Computed values

SevenNet-l3i5 (machine-learned potential) gives Zn5Cu4 [I4/mmm] (at 4 GPa) (remark: doubtful: it relaxed to a cell whose proportions differ from the given one's by over 8%) a lowest optical phonon at the zone centre (negative if imaginary) of 110.5 cm⁻¹.
MACE-MPA-0 (machine-learned potential) predicts that rhombohedral Pb2ScNaO6 [R3] (+0.5% biaxial strain in the (10-10) plane) has a volume of 14 Å³/atom.
HSE06 gives tetragonal GaLa3O [P4/mmm] a density of states within about 0.2 eV of the Fermi level of 0.692 states/eV per atom.
the study of a defect (r²SCAN, against HSE06's band edges) gives iron at the silicon position (FeSi) in 2H-SiC a defect's formation energy in mid-gap, under the growth that favours it of 3.10 eV.
r2SCAN predicts that tetragonal GaZn2Rh4Fe [P4/mmm] has a mean Bader basin volume (Fe) of 10.1 Å³, a mean Bader basin volume (Rh) of 16.2 Å³, a mean Bader basin volume (Zn) of 10.3 Å³ and a mean Bader basin volume (Ga) of 10.9 Å³.
r²SCAN with HSE06 band edges gives iron at the vanadium position (Fe(V)) in tetragonal zircon VBiO4 [I41/amd] (remark: further charges may be stable) a transition level above valence band (+2/+1) of 0.19 eV, a transition level below conduction band (+2/+1) of 3.55 eV, a transition level above valence band (+1/-2) of 1.38 eV and a transition level below conduction band (+1/-2) of 2.36 eV.
r2SCAN predicts that Y2IrPtC [P4/mmm] has a reflectance (450 nm) of 41 %, a reflectance (550 nm) of 47 %, a reflectance (633 nm) of 49 % and a reflectance (650 nm) of 49 %.
r²SCAN shifted to the HSE06 gap predicts that tetragonal U2Ba3P2O5 [I4/mmm] has a refractive index at 589 nm (across c) of 2.78 and a refractive index at 589 nm (along c) of 3.78.
r2SCAN predicts that Ra2LaMoO6 [Fm-3m] has a lowest optical phonon at the zone centre (negative if imaginary) of 35.58 cm⁻¹.
r²SCAN+D3(BJ) predicts that a free-standing 2D crystal of monoclinic Zr2HfS3Se3 [Cm] (1 layer) has a mean distance to the nearest neighbour of 2.591 Å, a height between the outermost atoms of 3.016 Å, a lattice constant a of 3.720 Å and a lattice constant b of 19.32 Å.
HSE06 gives hexagonal CsAs4N3O6 [P6/mmm] (+5.4% shear strain between [1-100] and [11-20]) a mean distance to the nearest neighbour of 1.769 Å, a shortest distance from Cs to its first shell of neighbours of 3.292 Å and a longest distance from Cs to its first shell of neighbours of 3.389 Å.
r2SCAN predicts that cubic Os4ThP12 [Im-3] has a volume of 16 Å³/atom.
MACE-MPA-0 (machine-learned potential) predicts that SrTlO6I [P312] has a shear modulus (Hill average) of 29.06 GPa, a Young's modulus (Hill average) of 76.40 GPa, an elastic constant C11 of 147.8 GPa, an elastic constant C12 of 88.95 GPa, an elastic constant C13 of 35.23 GPa and an elastic constant C33 of 72.44 GPa.
r²SCAN+rVV10 gives chalcopyrite GaAgSe2 (at 300 K) a lattice thermal conductivity of 0.67 W/(m K), an isotopically pure lattice thermal conductivity of 0.68 W/(m K), a lattice thermal conductivity in 100 nm grains of 0.61 W/(m K), a lattice thermal diffusivity of 0.42 mm²/s, an isochoric heat capacity of 1.61 MJ/(m³ K) and a heat capacity weighted anharmonic linewidth percent of frequency of 5.7. In the lab, GaAgSe2 (I-42d) shows a thermal conductivity of 1.1 W/(m K) (295 K, earlier value).
r2SCAN gives orthorhombic NiLa3 [Cmcm] a magnetic moment of 0.0 μB/atom.
r2SCAN predicts that ScSiGeTaO8 [I-4m2] (+0.8% biaxial strain in the (001) plane) has a lattice constant a of 6.608 Å, a lattice constant c of 6.023 Å, a density of 5.740 g/cm³, a mean distance to the nearest neighbour of 1.752 Å, a shortest distance from Ge to its first shell of neighbours of 1.737 Å and a longest distance from Ge to its first shell of neighbours of 1.737 Å.